DFT results

LaHfSbO6 (space group P312) by hybrid DFT (HSE06) => computed minimum direct band gap 5.25 eV, computed electronic band gap E_g with SOC included 5.19 eV, computed lowest direct energy gap with spin–orbit effects 5.22 eV
Be4CdPo4Te (space group I-4) by hybrid DFT (HSE06) => computed minimum direct band gap 2.19 eV, computed electronic band gap E_g with SOC included 1.44 eV
NaAsS2 (space group P21/c), using the r²SCAN-relaxed structure by r2SCAN with spin-orbit coupling => computed minimum direct band gap 1.55 eV [experiment: band gap 2.23 eV]
C19H15N2P (space group P-1) by r2SCAN+rVV10 => computed minimum direct band gap 2.98 eV
C12H7BrN2O2S (space group P-1) by hybrid DFT (HSE06) => computed minimum direct band gap 3.37 eV, computed electronic band gap E_g with SOC included 3.29 eV
Li4SnSe4 (space group Pnma) by DFT (r2SCAN) => computed minimum direct band gap 2.21 eV, computed electronic band gap E_g with SOC included 2.02 eV
C24H16Br4Cu2FeN8 (space group P-1) by r2SCAN+rVV10 => computed minimum direct band gap 1.86 eV
Ba2VO2F5 (space group P-1) by hybrid DFT (HSE06) => computed minimum direct band gap 5.11 eV, computed electronic band gap E_g with SOC included 5.11 eV
Gd5Y3O12 (space group I212121) by hybrid DFT (HSE06) => computed minimum direct band gap 5.33 eV
C8H7BrN4 (space group Pca21) by hybrid DFT (HSE06) => computed minimum direct band gap 4.45 eV, computed electronic band gap E_g with SOC included 4.45 eV
Co3OF5 (space group Pmn21) by hybrid DFT (HSE06) => computed minimum direct band gap 2.68 eV
Li3SmS3 (space group R-3) by DFT (r2SCAN) (remark: 4f levels left out) => computed minimum direct band gap 3.52 eV
CaAl2Se4 (space group I422) by r2SCAN+rVV10 => computed minimum direct band gap 3.51 eV
AgCuAl2Te4 (space group I-4) by hybrid DFT (HSE06) => computed minimum direct band gap 2.13 eV
MgNiFeO(PO4)2 (space group Pnma) by hybrid DFT (HSE06) => computed minimum direct band gap 1.27 eV
Cs2HgCl4 (space group Pnma) by RPBE => computed minimum direct band gap 3.13 eV
CsCuSnF6 (space group P312) by hybrid DFT (HSE06) => computed minimum direct band gap 2.39 eV, computed electronic band gap E_g with SOC included 2.34 eV, computed lowest direct energy gap with spin–orbit effects 2.34 eV
ordered Hg0.25Cd0.75S (space group P-43m) by hybrid DFT (HSE06) => computed minimum direct band gap 1.66 eV
RhSb3 (space group Im-3) by r2SCAN0 => computed minimum direct band gap 0.91 eV
K2Hg3Br8 (space group C2/m) by hybrid DFT (HSE06) => computed minimum direct band gap 3.65 eV, computed electronic band gap E_g with SOC included 3.34 eV, computed lowest direct energy gap with spin–orbit effects 3.52 eV
LaCoN3 (space group P-1) by hybrid DFT (HSE06) => computed minimum direct band gap 1.19 eV, computed electronic band gap E_g with SOC included 0.93 eV, computed lowest direct energy gap with spin–orbit effects 1.18 eV
Cs4GeCl6 (space group R-3c) by hybrid DFT (HSE06) => computed minimum direct band gap 4.74 eV, computed electronic band gap E_g with SOC included 4.73 eV
Cs2HgMnCl6 (space group Fm-3m) by hybrid DFT (HSE06) => computed minimum direct band gap 1.70 eV, computed electronic band gap E_g with SOC included 1.69 eV
Eu3Zn2Sb3O14 (space group R-3m) by hybrid DFT (HSE06) => computed minimum direct band gap 3.07 eV
hexagonal LaBr3 (space group P63/m) by DFT (r2SCAN) => computed minimum direct band gap 3.65 eV [experiment: band gap 5.9 eV]
EuBeH4 (space group Pnma) by DFT (r2SCAN) => computed minimum direct band gap 0.42 eV
CsTlAs (space group C2/m) by hybrid DFT (HSE06) => computed minimum direct band gap 0.77 eV, computed electronic band gap E_g with SOC included 0.39 eV, computed lowest direct energy gap with spin–orbit effects 0.76 eV
ZnSiTeO6 (space group P-31c) by hybrid DFT (HSE06) => computed minimum direct band gap 4.75 eV, computed electronic band gap E_g with SOC included 4.57 eV, computed lowest direct energy gap with spin–orbit effects 4.75 eV
Fr2NaRh3F12 (space group R-3m) by DFT (r2SCAN) => computed minimum direct band gap 1.52 eV, computed electronic band gap E_g with SOC included 1.39 eV, computed lowest direct energy gap with spin–orbit effects 1.39 eV
FeVF6 (space group R-3) by hybrid DFT (HSE06) => computed minimum direct band gap 2.68 eV
Li4FeN2 (space group P-1) by hybrid DFT (HSE06) => computed minimum direct band gap 1.81 eV
Cu3AsO4 (space group Pmn21) by r2SCAN+U => computed minimum direct band gap 0.63 eV, computed electronic band gap E_g with SOC included 0.35 eV